{"formula": "ZrFe₄Sb", "sg": "F4̄3m, no. 216", "xc": "r2SCAN", "energy above hull (E_hull) [meV atom⁻¹]": 130, "cohesive energy per atom [eV per atom]": 4.62, "electronic density of states at the Fermi level N(EF) [per eV per atom]": 0.21, "bare Sommerfeld coefficient [mJ/(mol K²)]": 2.94, "crystallographic density Dx [g/cc]": 8.18, "formation energy per atom including spin-orbit coupling [eV per atom]": -0.140}
{"formula": "BaGaGe", "sg": "P6₃/mmc, no. 194", "xc": "r2SCAN", "energy above hull (E_hull) [meV atom⁻¹]": 0.0, "cohesive energy per atom [eV per atom]": 3.57, "electronic density of states at the Fermi level N(EF) [per eV per atom]": 0.45, "bare Sommerfeld coefficient [mJ/(mol K²)]": 3.18, "crystallographic density Dx [g/cc]": 5.55}
{"formula": "NaAl(CO3)(OH)2", "sg": "Imma", "observed": "standard entropy 132 J/(mol K) (298.15 K, evaluated compilation)", "xc": "r2SCAN", "vibrational entropy at 50 K [J/(mol K)]": 7, "vibrational entropy at 100 K [J/(mol K)]": 30, "vibrational entropy at 200 K [J/(mol K)]": 83, "vibrational entropy at 298 K [J/(mol K)]": 131, "vibrational entropy at 600 K [J/(mol K)]": 247, "vibrational entropy at 1000 K [J/(mol K)]": 353}
{"formula": "SrCoGe₃", "sg": "I4mm, no. 107", "xc": "r2SCAN", "energy above hull (E_hull) [meV atom⁻¹]": 36, "cohesive energy per atom [eV per atom]": 3.98, "electronic density of states at the Fermi level N(EF) [per eV per atom]": 0.38, "bare Sommerfeld coefficient [mJ/(mol K²)]": 4.50, "crystallographic density Dx [g/cc]": 6.45}
{"formula": "L12 LaPd₃", "observed": "Sommerfeld coefficient 0.28 mJ/(mol K²) (polycrystal, low-temperature specific heat)", "xc": "r2SCAN with the coupling to phonons", "Sommerfeld constant from r2SCAN with any spin-orbit coupling correction included [mJ/(mol K²)]": 2.46}
{"formula": "NbPd8", "sg": "I4/mmm", "xc": "PBEsol+DMFT", "Sommerfeld coefficient γ [mJ/(mol K²)]": 10.422}
{"formula": "LaYRhGa", "sg": "Amm2, no. 38", "xc": "r2SCAN", "energy above hull (E_hull) [meV atom⁻¹]": 51, "cohesive energy per atom [eV per atom]": 4.82, "electronic density of states at the Fermi level N(EF) [per eV per atom]": 0.77, "bare Sommerfeld coefficient [mJ/(mol K²)]": 7.20, "crystallographic density Dx [g/cc]": 6.85}
{"formula": "Sr₂Cu₄Sn₃Ge", "sg": "P4̄m2, no. 115", "xc": "r2SCAN", "energy above hull (E_hull) [meV atom⁻¹]": 51, "cohesive energy per atom [eV per atom]": 3.61, "electronic density of states at the Fermi level N(EF) [per eV per atom]": 0.39, "bare Sommerfeld coefficient [mJ/(mol K²)]": 9.1, "crystallographic density Dx [g/cc]": 6.71, "formation energy per atom including spin-orbit coupling [eV per atom]": -0.331}
{"formula": "SrPtSi", "sg": "P2₁3, no. 198", "xc": "r2SCAN", "energy above hull (E_hull) [meV atom⁻¹]": 0.0, "cohesive energy per atom [eV per atom]": 5.14, "electronic density of states at the Fermi level N(EF) [per eV per atom]": 0.17, "bare Sommerfeld coefficient [mJ/(mol K²)]": 1.23, "crystallographic density Dx [g/cc]": 7.48, "formation energy per atom including spin-orbit coupling [eV per atom]": -1.078}
{"formula": "SrCr₂As₂", "sg": "I4/mmm, no. 139", "xc": "r2SCAN", "vibrational entropy at 50 K [J/(mol K)]": 21.0, "vibrational entropy at 100 K [J/(mol K)]": 64.0, "vibrational entropy at 200 K [J/(mol K)]": 132.0, "vibrational entropy at 298 K [J/(mol K)]": 178.0, "vibrational entropy at 600 K [J/(mol K)]": 262.5, "vibrational entropy at 1000 K [J/(mol K)]": 325.5}
{"formula": "YPd₄Au₃O₁₂", "sg": "Im3̄, no. 204", "xc": "r2SCAN", "energy above hull (E_hull) [meV atom⁻¹]": 50, "cohesive energy per atom [eV per atom]": 4.04, "electronic density of states at the Fermi level N(EF) [per eV per atom]": 0.43, "bare Sommerfeld coefficient [mJ/(mol K²)]": 20.4, "crystallographic density Dx [g/cc]": 9.41, "formation energy per atom including spin-orbit coupling [eV per atom]": -0.812}
{"formula": "La₃AsTe₂", "sg": "P3̄m1, no. 164", "xc": "r2SCAN+rVV10", "energy above hull (E_hull) [meV atom⁻¹]": 8, "cohesive energy per atom [eV per atom]": 5.34, "electronic density of states at the Fermi level N(EF) [per eV per atom]": 0.50, "bare Sommerfeld coefficient [mJ/(mol K²)]": 7.02, "crystallographic density Dx [g/cc]": 6.41, "formation energy per atom including spin-orbit coupling [eV per atom]": -1.875}
{"formula": "CaPtAl₄", "sg": "Pmma, no. 51", "xc": "r2SCAN", "energy above hull (E_hull) [meV atom⁻¹]": 88, "cohesive energy per atom [eV per atom]": 4.34, "electronic density of states at the Fermi level N(EF) [per eV per atom]": 0.21, "bare Sommerfeld coefficient [mJ/(mol K²)]": 3.00, "crystallographic density Dx [g/cc]": 5.08, "formation energy per atom including spin-orbit coupling [eV per atom]": -0.645}
{"formula": "TiCoRhAl", "sg": "F4̄3m, no. 216", "xc": "r2SCAN", "energy above hull (E_hull) [meV atom⁻¹]": 0.0, "cohesive energy per atom [eV per atom]": 5.45, "electronic density of states at the Fermi level N(EF) [per eV per atom]": 0.32, "bare Sommerfeld coefficient [mJ/(mol K²)]": 3.04, "crystallographic density Dx [g/cc]": 7.38}
{"formula": "Rh3Zn3Sb", "sg": "R-3m", "xc": "r2SCAN", "energy above hull (E_hull) [meV atom⁻¹]": 70, "cohesive energy per atom [eV per atom]": 3.74, "electronic density of states at the Fermi level N(EF) [per eV per atom]": 0.49, "bare Sommerfeld coefficient [mJ/(mol K²)]": 8.05, "crystallographic density Dx [g/cc]": 9.46, "formation energy per atom including spin-orbit coupling [eV per atom]": -0.410}
{"formula": "PtAg", "sg": "P6̄m2, no. 187", "xc": "PET-OMAD-S (machine-learned potential)", "entropy (298.15 K) [J/(mol K)]": 81.00}
{"formula": "AgAlSe₂", "sg": "P4₂/m, no. 84", "xc": "PBEsol", "lowest zone-center optical phonon frequency (negative if imaginary) [cm^-1]": 28.67, "mean coefficient of linear thermal expansion at room temperature [×10⁻⁶ K⁻¹]": -2.346, "α⊥c(300 K) [×10⁻⁶ K⁻¹]": 2.501, "linear thermal expansivity along c at room temperature [×10⁻⁶ K⁻¹]": -12.04, "Grüneisen parameter at room temperature": -0.053, "Cp at room temperature [J/(mol K)]": 92.60}
{"formula": "Co2Ni2Cu3", "sg": "Imm2", "case": "-0.5% uniaxial strain along [001]", "xc": "PBEsol+DMFT", "Sommerfeld coefficient γ [mJ/(mol K²)]": 120.61}
{"formula": "Ni2AgCu5", "sg": "C2/m", "xc": "PBEsol+DMFT", "Sommerfeld coefficient γ [mJ/(mol K²)]": 18.248}
{"formula": "HfTaN2", "sg": "P-3m1", "xc": "PET-OMAD-S (machine-learned potential)", "lowest zone-center optical phonon frequency (negative if imaginary) [cm^-1]": 110.5, "mean coefficient of linear thermal expansion at room temperature [×10⁻⁶ K⁻¹]": 7.373, "α⊥c(300 K) [×10⁻⁶ K⁻¹]": 12.13, "linear thermal expansivity along c at room temperature [×10⁻⁶ K⁻¹]": -2.135, "Grüneisen parameter at room temperature": 2.063, "Cp at room temperature [J/(mol K)]": 81.20}
{"formula": "Cr3Se3S", "sg": "Cm", "xc": "r2SCAN", "vibrational entropy at 50 K [J/(mol K)]": 16.1, "vibrational entropy at 100 K [J/(mol K)]": 63.7, "vibrational entropy at 200 K [J/(mol K)]": 151.9, "vibrational entropy at 298 K [J/(mol K)]": 214.2, "vibrational entropy at 600 K [J/(mol K)]": 331.8, "vibrational entropy at 1000 K [J/(mol K)]": 420.0}
{"formula": "CaMg₆In₄", "sg": "P6̄m2, no. 187", "xc": "r2SCAN", "energy above hull (E_hull) [meV atom⁻¹]": 54, "cohesive energy per atom [eV per atom]": 2.18, "electronic density of states at the Fermi level N(EF) [per eV per atom]": 0.31, "bare Sommerfeld coefficient [mJ/(mol K²)]": 8.1, "crystallographic density Dx [g/cc]": 3.91}
{"formula": "chalcopyrite MgSiP₂", "xc": "a learned potential, harmonic, at constant volume, without any electrons' part, on a structure that the potential relaxed and DFT didn't", "lattice specific heat Cv at 298 K (harmonic phonons, ML potential) [J/(mol K)]": 82.0}
{"formula": "amorphous Fe40B30Co30", "xc": "r2SCAN", "remark": "a learned potential made the glass", "S_vib at room temperature [k_B per atom]": 2.72, "zero-point energy per atom [meV atom⁻¹]": 55.0}